crystal  space group  case  measured  functional  remark  result
RuTi₃  Immm, #71  -  -  r²SCAN  without LO-TO splitting  highest phonon wavenumber at q = 0 (without LO–TO splitting) 283 cm⁻¹
IrAs1.5Sb1.5  Im-3  random alloy  -  r²SCAN  -  mean atomic volume 22.3 Å³/atom
AuPd₁₄Zr  P4/mmm, #123  -  -  r²SCAN  -  nearest-neighbour spacing d(Pd–Pd) 2.77 angstrom; distance between the nearest zirconium and palladium atoms 2.78 angstrom; distance between the nearest palladium and gold atoms 2.80 angstrom
SrNiTeO6  P312  electrons  -  r²SCAN+U with spin–orbit coupling  -  thermopower at 600 K for a doping level of 1e+18 cm⁻³ -778 uV/K; thermopower at 600 K for a doping level of 1e+19 cm⁻³ -580 uV/K; thermopower at 600 K for a doping level of 1e+20 cm⁻³ -382 uV/K; thermopower at 600 K for a doping level of 1e+21 cm⁻³ -191 uV/K
Fe₂Rh₃  P3̄m1, #164  -  -  r²SCAN  -  plasma frequency ω_p 4.78 eV; √⟨v_F²⟩ 3.85 ×10⁵ m/s; interconnect figure of merit ρλ 9.04 ×10⁻¹⁶ Ω m²; ħω_p,min 1.52 eV; largest principal value of ω_p 5.75 eV; resistivity–mean free path product along the best axis 6.32 ×10⁻¹⁶ Ω m²
Be₃S₃Se₂Zn₂  R3m, #160  -  -  r²SCAN  -  frequency of the lowest Γ-point optical mode (negative values denote imaginary frequencies) 48.54 cm⁻¹; average electronic part of the relative permittivity 5.477; static refractive index n(0) averaged over directions 2.340; linear birefringence (e-ray index minus o-ray index) 0.025
HgSeTe₂Zn₂  P3m1, #156  lattice fixed to that of PbZn₂SeTe₂  -  r²SCAN  -  mean nearest-neighbour distance 2.698 angstrom; average Hg-site bond length (4 nearest neighbors) 2.852 angstrom
C₁₄H₁₄N₂Na₂O₅  Pc, #7  -  -  r²SCAN+rVV10  -  rigidity modulus 9.4 GPa; Young modulus 24.0 GPa; Poisson's ratio 0.28; D_calc 1.68 g/cm³; bulk modulus of elasticity 17.9 GPa; universal anisotropic index 0.86
CuRh₃Sb₄Sr₂  P4̄m2, #115  -  -  r²SCAN  -  DOS at the Fermi level (SOC included) 0.49 per eV per atom
HfPtRuSb₂Zr  Pmm2, #25  (010)-oriented surface  -  r²SCAN  may be polar  surface energy per unit area 1.72 J m⁻²
NaNbO3  P212121  -  NaNbO3 (Pbcm): smallest direct gap = 4.45 eV (295 K, spectroscopic ellipsometry)  evGW0 from r²SCAN  -  evGW0 direct band gap 4.30 eV
Mg  I4/mmm, #139  -  -  PET-OMat-S (machine-learned potential)  -  elastic stiffness coefficient c11 29.23 GPa; elastic stiffness coefficient c12 36.25 GPa; elastic stiffness coefficient c13 33.87 GPa; elastic stiffness coefficient c33 44.29 GPa; elastic stiffness coefficient c44 31.43 GPa
non-crystalline Al₀.₇₅B₀.₂₅Ox  -  -  -  r²SCAN+rVV10  a learned potential made the glass  material density 2.859 g/cm³; Young modulus 128.121 GPa; mean number of nearest neighbours around a cation 4.171; average bond length d_avg 1.728 angstrom; formation energy per atom -3.033 eV/atom
BiRu2O7  I212121  -  -  r²SCAN  -  D_calc 6.58 g/cm³; E_hull (compound itself excluded from the hull) 94 meV/atom; cohesive energy 4.46 eV/atom; electronic density of states at the Fermi level N(E_F) 0.17 per eV per atom
NiSi(001) [Pnma] on a ScAlN₂(010) [Pmc2₁] [wurtzite (10-10)] substrate  -  -  -  r²SCAN+rVV10  this method failed a lab check: work of separation  work of separation 3.79 J m⁻²
Th2GeO6  Ccce  -  -  G0W0@r²SCAN (with r²SCAN's spin-orbit coupling added)  -  theoretical smallest direct gap from G0W0 with spin-orbit coupling 6.73 eV; theoretical difference between the direct and fundamental band gaps (G0W0+SOC) 0.00 eV
Hf₃Pt₂Zr₂  C2/m, #12  -  -  r²SCAN  -  formation energy -0.68 eV/atom
B₂FeNi  Pmc2₁, #26  -  -  r²SCAN  -  mean atomic volume 8.0 Å³/atom
interface of Si₀.₉₆₈₇₅Sn₀.₀₃₁₂₅ with Si₀.₁₈₇₅Ge₀.₈₁₂₅, strained to Si (110)  -  -  -  HSE06 with spin–orbit coupling  -  conduction-band offset (Si₀.₁₈₇₅Ge₀.₈₁₂₅ minus Si₀.₉₆₈₇₅Sn₀.₀₃₁₂₅) 0.158 eV; valence-band offset (Si₀.₉₆₈₇₅Sn₀.₀₃₁₂₅ minus Si₀.₁₈₇₅Ge₀.₈₁₂₅) -0.725 eV; theoretical band gap E_g of Si₀.₉₆₈₇₅Sn₀.₀₃₁₂₅ 0.948 eV; theoretical band gap E_g of Si₀.₁₈₇₅Ge₀.₈₁₂₅ 0.381 eV
Au₃SbSr₄  I4/mmm, #139  (001) biaxial strain, ε = +1%  -  HSE12s+SOC  -  theoretical energy gap 0.00 eV
Ba₂MgO₆Pt  Fm3̄m, #225  -  -  r²SCAN  metallic, and in good metals electrons carry most of the heat  K/G 1.73; speed of sound (longitudinal) 5.62 km/s; transverse speed of sound 3.21 km/s; mean sound velocity v_m 3.57 km/s; θ_D 449 K; lower limit of lattice thermal conductivity 1.2 W/mK
CuNi  Pmmn, #59  -  -  r²SCAN  -  (ρλ)_max (worst transport axis) 10.8 ×10⁻¹⁶ Ω m²
AlAs(100) [F4̄3m]/ZnSnP₂(100) [I4̄2d] junction, coincidence cell 2  -  -  -  HSE06  not checked against measurements  valence-band offset (AlAs minus ZnSnP₂) -0.17 eV; conduction-band offset (AlAs minus ZnSnP₂) 0.09 eV
AgHf₄Zn  P4/mmm, #123  -  -  r²SCAN  -  absorption cross section per unit volume of a small sphere in water from 400 to 700 nm 12 μm²/μm³; absorption cross section per unit volume of a small sphere in water from 700 to 1350 nm 4.9 μm²/μm³